First-principles data

[PET-OMAD-S (machine-learned potential)] KAuTe (No. 194): elastic stiffness constant C44 = 10.16 GPa, ν_VRH = 0.281, polycrystalline longitudinal sound velocity = 2.783 km/s, transverse sound velocity v_t of the polycrystalline aggregate = 1.536 km/s, θ_D from the mean sound velocity = 162.6 K
[r2SCAN+rVV10] TbBiTe3 (C2/m): volume per atom = 35.7 Å^3/atom
[Boltzmann equation in PET-MAD, on a structure that the potential relaxed and DFT didn't] MgBeGeO4 (No. 62), temperature: 300: proportion of lattice thermal conductivity due to interband phonon tunnelling at 300 K (Boltzmann transport, machine-learned interatomic potential) = 2 %, fraction of the scattering of heat-carrying phonons arising from four-phonon (4ph) processes at 300 K in a Boltzmann transport calculation with a machine learning interatomic potential (MLIP) = 2 %, phonon MFP at 50% of cumulative κ_L at 300 K from the Boltzmann transport equation with an MLIP = 55.8 nm
[r2SCAN] NaAcRe2O6 (No. 31): volume per atom = 12.4 Å^3/atom
[B3LYP] HfZr2TiO8 (No. 3), +2.25% shear strain between [010] and [001]: computed band gap = 4.78 eV
[r2SCAN] FeRu3 (No. 194): largest atom-resolved magnetic moment = 2.59 μB, saturation magnetization = 0.22 T, Fermi-level spin polarization magnitude = 16 %, min(E_non-FM) − E_FM = 6 meV per magnetic atom
[r2SCAN] LaMgIr (P-62m): calculated density = 8.76 g/cc, atomisation energy per atom = 4.90 eV/atom, total density of states (TDOS) at E_F = 0.533 per eV per atom
[r2SCAN+U] LiMnPO4 (Pnma): ΔH_f = -2.53 eV/atom
[PBEsol+DMFT at 600 K, paramagnetic] La2Co3O2Se4 (No. 115), double counting: following, kelvin: 600: computed paramagnetic-phase band gap from dynamical mean-field theory = 2.1 eV, maximum single-axis long-lived local moment of the paramagnetic phase from DMFT = 2.8 μB, highest DMFT-calculated instantaneous local moment along the quantization axis = 2.83 μB
[r2SCAN] BaRu2O6 (No. 194): ΔH_f = -1.54 eV/atom
[PBEsol] HfRuPdSi2 (I-4m2): softest optical mode frequency at q = 0 (negative if unstable) = 94.75 cm^-1, phonon-induced electrical resistivity parallel to the basal plane at 300 K = 28.74 micro-ohm cm, phonon contribution to the c-axis resistivity at 300 K = 15.10 micro-ohm cm, e-ph coupling constant = 0.440, electronic mean free path at T = 300 K = 6.261 nm
[phonons alone in PBEsol, at 300 K] Mg6PdCd2 (P-62m): electron MFP at 300 K = 17.5 nm
[MACE-MPA-0 (machine-learned potential)] rutile germanium oxide, +3% biaxial strain in the (001) plane: volume per atom = 10.2 Å^3/atom [observed: unstrained GeO2 (P42/mnm): volume 9.21 Å³/atom (diffraction)]
[PBE] Mo6IrAu (Pm-3): computed band gap = 0.00 eV
[PBE+D3(BJ)] BiTeI (P3m1), sheet, 3 layers: cleaving energy = 0.34 J m⁻²
[PBE] NdCuPdO4 (C2/c) (remark: 4f levels left out): computed band gap = 0.00 eV
[PBEsol] MoTiC2 (No. 164): product of resistivity and electron mean free path in the ab plane = 10.69 10⁻¹⁶ Ω m², bulk resistivity × MFP, c direction = 13.20 10⁻¹⁶ Ω m²
[r2SCAN] Sc2Re3Fe (No. 194): calculated density = 11.78 g/cc, formation energy with respect to competing phases = 22 meV per atom, atomisation energy per atom = 6.20 eV/atom, total density of states (TDOS) at E_F = 0.67 per eV per atom
[r2SCAN+rVV10] Mg2PbP2 (No. 164): calculated density = 4.69 g/cc, formation energy with respect to competing phases = 41 meV per atom, atomisation energy per atom = 3.29 eV/atom
[PBE] 1T-LiTiS2 (P-3m1): density of electronic states g(E) within roughly 0.2 eV on either side of the Fermi level = 0.492 states/eV per atom, mean Fermi velocity ⟨v_F⟩ = 3.848 10⁵ m/s
[r2SCAN] Sn2Ta2O7 (No. 109): volume per atom = 13.8 Å^3/atom [observed: Sn2Ta2O7 (Fd-3m): volume 13.08 Å³/atom (diffraction)]
[HSE06] Ag2SnTe3 (No. 164): computed band gap = 0.00 eV [observed: Ag2SnTe3 (phase not stated): band gap 0.08 eV (electrical)]
[r2SCAN] Li7NiMo2O10 (No. 2): computed band gap = 0.00 eV
[PBEsol] TaSi (No. 221): density of electronic states g(E) within roughly 0.2 eV on either side of the Fermi level = 0.754 states/eV per atom, direction-averaged Drude plasma frequency = 6.651 eV, orientationally averaged ρλ figure of merit = 6.801 10⁻¹⁶ Ω m²